According to DFT (r2SCAN), Rb2BaW2O8 (#15) has a V/N of 18.5 Å^3/atom.
According to mBJ, TlMgCl3 (#62) has a calculated Eg^dir − Eg (mBJ) of 0.25 eV.
At the r2SCAN+U level, Co2O(PO4) (#15) shows a V/N of 10.8 Å^3/atom.
According to WC, Pd3PtGe4 (#6) has a D(E) averaged from about 0.4 eV below to about 0.4 eV above EF of 0.276 states/eV per atom.
According to DFT (PBE), BaYSc2O5 (#123) has an E_f of -3.18 eV per atom.
According to PET-OMAD-S (machine-learned potential), the (110) surface of chalcopyrite AgGaS2 (I-42d) (8.0 Å film) has a surface energy of 0.41 J/m2.
According to DFT (r2SCAN), MgInSb (#216) has a ρ_calc of 5.17 g/cm³ and an atomisation energy per atom of 2.37 eV per atom.
At the DFT (r2SCAN) level, Ag2MgF6 (#14) shows a calculated smallest valence-to-conduction band separation at the same k-point of 1.10 eV.
At the DFT (PBEsol) level, Ti3Ni2 (#164) (with the lattice vectors of Al3Ni2) shows a (ρλ)_avg over directions of 8.240 10⁻¹⁶ Ω m², a ρλ figure of merit for basal-plane transport of 9.503 10⁻¹⁶ Ω m² and a ρλ product along [001] of 6.510 10⁻¹⁶ Ω m².
According to PET-OMAD-S (machine-learned potential), TiWRuAl (F-43m) has a wavenumber of the lowest-lying optical phonon at the Brillouin zone centre (negative if imaginary) of 87.99 cm^-1.
According to PBE+D3(BJ), neutral Ag(i) in AgP2 (#14) (phosphorus-rich, 24 atoms/cell) (remark: doubtful: it includes the strain energy of another functional's geometry) has a formation energy of 1.86 eV.
According to DFT (PBE), β-Zn2V2O7 has a net magnetization of 0.00 μB per atom.
According to DFT (r2SCAN), LaPd3Pt2 (#180) has a V/N of 18.5 Å^3/atom.
According to PBEsol on HSE06 bands+SOC, Zn2STe (P-4m2) has a mean mobility of electrons over crystal directions at 300 K of 525.4 cm²/(V s), a basal-plane electron mobility at 300 K of 503.8 cm²/(V s), a c-axis electron mobility at 300 K of 568.7 cm²/(V s), an average electron mobility μe parallel to the strain plane at 300 K of 503.8 cm²/(V s), a μn (300 K, normal to strain plane) of 568.7 cm²/(V s) and a one-third of the trace of the hole mobility tensor at 300 K of 184.6 cm²/(V s).
According to GW (G0W0 from PBEsol), alpha-quartz SiO2 (#152) has a calculated VBM–CBM gap of 8.83 eV. Measurements on it find a band gap of 9.0 eV (quartz, approximate).
At the DFT (PBEsol) level, In2PAs (P-4m2) (remark: without LO-TO splitting) shows a highest Γ-point phonon frequency of 296 cm^-1.
At the r2SCAN+rVV10 level, RuIrF6 (#148) shows a max. atomic moment of 0.62 μ_B, a saturation magnetization of 0.12 T and an energetic preference for ferromagnetism over the lowest-lying alternative ordering of 0.2 meV per magnetic atom.
According to DFT (r2SCAN), ScIr2In (#225) has a ρ_calc of 13.68 g/cm³, a decomposition energy (negative if stable) of -28 meV per atom, an atomisation energy per atom of 5.90 eV per atom and a DOS at the Fermi level of 0.11 per eV per atom.
According to r2SCAN+rVV10, CuAl3P2Se2 (P-4m2) has a ρ_calc of 3.62 g/cm³, a decomposition energy (negative if stable) of 6 meV per atom and an atomisation energy per atom of 4.21 eV per atom.
According to DFT (r2SCAN), diamond-cubic Ge has a V/N of 22.9 Å^3/atom. In the lab, it shows a volume of 22.64 Å³/atom (298 K, diffraction).
According to VASP (PBEsol), Be-doped diamond (C) with N_Be = 10^18.8 cm⁻³ and T_growth = 900 °C has a supersaturation Δμ of 3.57 eV.
At the MACE-MPA-0 (machine-learned potential) level, Hf (#225) shows a V/N of 22.2 Å^3/atom. Measurements on Hf (P63/mmc) find a volume of 22.35 Å³/atom (diffraction).
At the DFT (LDA) level, rock-salt ZnO shows a V/N of 9.3 Å^3/atom. In experiments on ZnO (P63mc), the volume is 11.90 Å³/atom (298 K, diffraction).
At the hybrid DFT (HSE06) level, SrCuSb (#194) shows an E_f of -0.86 eV per atom.